When Si0.75Ge0.25/Si0.375Ge0.625 on Si0.75Ge0.25(001) is calculated with HSE06+SOC, the electron barrier from the first layer into the second is 0.183 eV, the hole barrier from the first layer into the second is -0.389 eV, the calculated first layer's gap is 1.02 eV and the calculated second layer's gap is 0.814 eV.
When n-type carriers in Zn2BeO3 (space group Imm2) is calculated with r2SCAN+SOC, the Seebeck coefficient at 600 K (doping 1e+18 per cm³) is -435 μV/K, the Seebeck coefficient at 600 K (doping 1e+19 per cm³) is -243 μV/K and the Seebeck coefficient at 600 K (doping 1e+20 per cm³) is -88 μV/K.
When Zr6N5 (space group P4/mmm) is calculated with r2SCAN with the coupling to phonons, the Sommerfeld coefficient γ in r2SCAN is 38.69 mJ/(mol K²).
We ran a hybrid's calculation of manganese's light (HSE06 ΔSCF on r2SCAN+U's structure, scaled to measurement) on Mg4TeSe2S (space group Pmn21) (ion: Mn2+, site: Mg) and found that its energy of Mn²⁺'s emission is 2.17 eV.
We ran HSE06 hybrid DFT on Na2AgPtO4 (space group P2/m) and found that its calculated band gap is 1.70 eV.
When V2CP MAX phase (space group P63/mmc) is calculated with r2SCAN meta-GGA, the rms displacement at 298 K (V, c) is 0.051 Å, the rms displacement at 298 K (V, perpendicular to c) is 0.055 Å, the rms displacement at 298 K (C, c) is 0.062 Å, the rms displacement at 298 K (C, perpendicular to c) is 0.058 Å, the rms displacement at 298 K (P, c) is 0.052 Å and the rms displacement at 298 K (P, perpendicular to c) is 0.058 Å.
When amorphous Co0.81B0.19 alloy is calculated with r2SCAN meta-GGA (remark: a learned potential made the glass), the density is 8.41 g/cm³.
When Ca2ZnRhO6 (space group P21/c) is calculated with r2SCAN meta-GGA, the electrons per atom (filled shells, Zn 3d) is 9.9, the band centre from the valence band top (filled shells, Zn 3d) is -4.62 eV, the electrons per atom (filled shells, Rh 4d) is 6.5, the band centre from the valence band top (filled shells, Rh 4d) is -4.72 eV, the electrons per atom (filled shells, O 2p) is 5.1 and the band centre from the valence band top (filled shells, O 2p) is -2.29 eV.
We ran r2SCAN meta-GGA on LaPt5Si3 (space group Cmcm) and found that its reflectance (450 nm) is 42 %, its reflectance (550 nm) is 47 %, its reflectance (633 nm) is 49 % and its reflectance (650 nm) is 49 %.
We ran AMSET without the carriers' screening of phonons (r2SCAN's bands fitted to HSE06's, with spin-orbit coupling) on ZrS2 (space group P-3m1) and found that its Seebeck coefficient with 10¹⁹ electrons per cm³ at 900 K by AMSET is -542 μV/K, its mobility of electrons at 900 K by AMSET along the second-best axis is 8 cm²/(V s) and its rate at which polar phonons scatter electrons in the pure crystal at 900 K is 398.5 per ps.
We ran DFT (PBEsol) on Hf3SnO2 (space group C2/m) and found that its energy of formation is -1.59 eV per atom.
We ran r2SCAN meta-GGA on dilute-limit Cu incorporation in Heusler Co2MnGa (space group Fm-3m) (remark: it replaces Co) and found that its heat of solution at saturation is -0.23 eV and its change of volume is 3.9 Å³ per solute atom.
When positive charge carriers (holes) in Ti2TlC (space group P63/mmc) is calculated with r2SCAN+SOC (remark: The undoped crystal's own electrons and holes change the coefficient by 10 μV/K or more up to 10²¹ per cm³ at 300 K, up to 10²¹ at 600 K and up to 10²¹ at 900 K, and the second set's often at heavier doping and lower temperature too. Those values hang on the overlap, and on giving electrons and holes the same relaxation time. r2SCAN can close a real gap. HSE06 gives these bands no gap), the Seebeck coefficient at 600 K (doping 1e+18 per cm³) is 21 μV/K, the Seebeck coefficient at 600 K (doping 1e+19 per cm³) is 21 μV/K, the Seebeck coefficient at 600 K (doping 1e+20 per cm³) is 21 μV/K and the Seebeck coefficient at 600 K (doping 1e+21 per cm³) is 21 μV/K.
When Ti-vacancy-assisted migration of Ti-site Au in TiSi2 (space group Fddd) (C54) is calculated with r2SCAN meta-GGA, the migration barrier (along [0 1 1]) is 4.42 eV, the top of the highest hop in which the guest moves is 1.22 eV and the upper bound on the migration barrier (in all three dimensions) is 4.42 eV.
When SrCu12 (space group I4/mmm) is calculated with r2SCAN meta-GGA, the mean Bader charge (Sr) is 1.35 e and the mean Bader charge (Cu) is -0.11 e.
We ran r2SCAN meta-GGA on Ta4ZnGeC2 (space group P-6m2) and found that its reflectance (450 nm) is 43 %, its reflectance (550 nm) is 50 %, its reflectance (633 nm) is 50 % and its reflectance (650 nm) is 52 %.